AsSSn2 (R-3m) by DFT (r2SCAN) => states at the Fermi level per eV per atom of its element (Sn 5s) 0.24, states at the Fermi level per eV per atom of its element (Sn 5p) 0.23, states at the Fermi level per eV per atom of its element (As 4s) 0.020, states at the Fermi level per eV per atom of its element (As 4p) 0.50, states at the Fermi level per eV per atom of its element (S 3p) 0.43
CoNbO6Ra2 (I4/mmm) by r²SCAN+U shifted to the HSE06 gap => refractive index at 589 nm (across c) 2.39, refractive index at 589 nm (along c) 2.77
diindium triselenide (Cc), missing In atom, at (0, 0.08, 0) on Wyckoff site 4a, growth optimized to form this defect by r²SCAN+rVV10 with HSE06 band edges (remark: further charges may be stable) => formation energy with Fermi level at valence band top (charge +1) 1.50 eV, formation energy with Fermi level at valence band top (charge -1) 2.18 eV, formation energy with Fermi level at valence band top (charge -2) 3.75 eV, formation energy with Fermi level at valence band top (charge -3) 5.21 eV
Cs3Sb2Br9 (P-3m1), on the r2SCAN+rVV10 structure by HISS => calculated band gap 2.6 eV; vs experiment: optical gap 2.52 eV (powder, absorption edge)
Gd3Si5 contact to aluminum nitride (000-1) by r²SCAN with HSE06 band edges (remark: this method failed its lab check; 4f levels left out) => electron barrier 2.43 eV, hole barrier 3.18 eV
Ca3K2O10Si3 (C2/c), at 300 kelvin by DFT (r2SCAN) => frequency below which heat is carried (50%) 75 cm-1, frequency below which heat is carried (90%) 395 cm-1
BiCaIn2 (I-4m2) by r²SCAN+rVV10 => electrons per atom (filled shells, In 5s) 1.5, band centre from the Fermi level (filled shells, In 5s) -4.78 eV, electrons per atom (filled shells, In 5p) 2.0, band centre from the Fermi level (filled shells, In 5p) -2.78 eV, electrons per atom (filled shells, Bi 6s) 1.8, band centre from the Fermi level (filled shells, Bi 6s) -10.72 eV
Al2AuNi2 (P4/mbm) by DFT (r2SCAN) => plasma frequency 5.11 eV, rms Fermi velocity 5.67 ×10⁵ m/s, resistivity times mean free path 12.6 ×10⁻¹⁶ Ω m², lowest plasma frequency 4.95 eV, highest plasma frequency 5.41 eV, resistivity times mean free path along best axis 8.69 ×10⁻¹⁶ Ω m²
Nb4PtTa (P2_1/m) by DFT (r2SCAN) => states at the Fermi level 0.80 per eV per atom
C14H14Cl2N2OZn (P-1) by r²SCAN+rVV10 => distance to the next valence band 0.49 eV
amorphous AlLaON (22.7 at.% Al, 22.7 at.% La, 27.9 at.% O and 26.8 at.% N) by DFT (r2SCAN) (remark: a learned potential made the glass) => static dielectric constant 20.697
Ba2Na6SrTe6 (P-3m1) by r²SCAN+rVV10 => energy of formation -1.5 eV/atom
Ag7AuCu2Mn (Cm) by PBEsol+DMFT => largest lasting moment of a d shell in the paramagnet 3.832 μB, largest instantaneous moment of a d shell 3.909 μB
CdMg2O3 (C2/c), fixed Mg2ZnO3 cell by HSEsol => calculated smallest direct gap 3.883 eV
Cu2MoRh (P4/mmm) by WC => volume 13 Å³/atom
In3LaSr2 (Cmmm) by DFT (r2SCAN) => interband ε2 (0.5 eV) 66, interband ε2 (0.75 eV) 30, interband ε2 (1 eV) 22, interband ε2 (1.25 eV) 20, interband ε2 (1.5 eV) 24, interband ε2 (2 eV) 20
Co2Zn (P-3m1) by r²SCAN+rVV10 => energy of formation 0.0 eV/atom
bismuth(0001)/calcium fluoride (110) (fluorite type) by r²SCAN+rVV10 (remark: this method failed a lab check: a work of adhesion's change between two substrates) => work of separation 0.25 J/m², work of adhesion (at most twice the metal's surface energy) 0.25 J/m², contact angle 102 degrees
La2Pt3ScSn4 (P-4m2) by DFT (r2SCAN) => quadrupole coupling size (Sc) 2.61 MHz, highest NQR line (Sc) 0.559 MHz
CeNi2Si2 (I4/mmm) by DFT (r2SCAN) => log moment slope with log volume 4.17, hydrostatic bulk modulus 135 GPa
Al2Ga3Zr3 (Pmmm), biaxially strained by +0.75% in the (100) plane by r²SCAN-L => volume 18 Å³/atom
BBaO4Sb (Pnma), La at the Ba position by r²SCAN with HSE06 band edges => transition level above valence band (+1/-1) 3.63 eV, transition level below conduction band (+1/-1) 1.20 eV
AgO6SbTe (P-31c), conduction-band electrons by HSE06+SOC => highest power factor over relaxation time (300 K) 2.5 ×10¹⁰ W/(m K² s), highest power factor over relaxation time (600 K) 7.0 ×10¹⁰ W/(m K² s), highest power factor over relaxation time (900 K) 13 ×10¹⁰ W/(m K² s)
TiAuZn (P-62m) by DFT (r2SCAN) => interband ε2 (3 eV) 11, interband ε2 (5 eV) 12
Sr5V3O12Br (P63/m) by DFT (r2SCAN) => mean on site force constant (Sr) 102 N/m, mean on site force constant (V) 830 N/m, mean on site force constant (O) 230 N/m, mean on site force constant (Br) 58 N/m
rock-salt terbium arsenide (100)/palmierite-type strontium orthovanadate (0001) by r²SCAN+rVV10 => shortest distance across 2.26 Å, interface dipole 2.71 eV
KSe3Tl (Cmc2_1) by r²SCAN+rVV10 => electrons per atom (filled shells, K 3p) 6.0, band centre from the valence band top (filled shells, K 3p) -13.56 eV, electrons per atom (filled shells, Tl 6s) 1.9, band centre from the valence band top (filled shells, Tl 6s) -4.84 eV, electrons per atom (filled shells, Tl 6p) 1.0, electrons per atom (filled shells, Se 4p) 4.4
indium(II) sulfide (P6_3/mmc) by r²SCAN+rVV10 => energy above hull 15 meV/atom, cohesive energy 3.55 eV/atom, density 4.64 g/cm³; vs experiment: InS (orthorhombic, Pnnm): density 5.2 g/cm³ (298 K)
caesium dinitramide (Pca2_1) by DFT (r2SCAN) => bulk modulus 14 GPa
thorium tritelluride (P2_1/m) by r²SCAN+rVV10 => exfoliation energy 18.3 meV/Å², exfoliation energy 63 meV/atom, layer ionisation energy 5.84 eV
YI2F (Immm) by r²SCAN+rVV10 => field gradient Vzz (Y) -11.7 ×10²¹ V/m², field gradient's asymmetry (Y) 0.02, field gradient Vzz (I) -19.6 ×10²¹ V/m², field gradient's asymmetry (I) 0.11, quadrupole coupling size (I) 326 MHz, highest NQR line (I) 97.7 MHz
Au8F6Se (R-3) by DFT (r2SCAN) => lowest optical phonon at the zone centre (negative if imaginary) -70.11 cm⁻¹